We ran PBEsol on potassium fluoride (space group Fm3̄m) (at 10 GPa) (remark: doubtful) and found that its average linear thermal expansion coefficient at 300 K is 11.56 10⁻⁶/K and its Grüneisen coefficient at a temperature of 300 K is 1.132. Experimentally, KF (Fm-3m) at ambient pressure has a linear thermal expansion coefficient of 34.8 10⁻⁶/K (300 K) and a Grüneisen parameter of 1.45 (298.15 K, thermodynamic).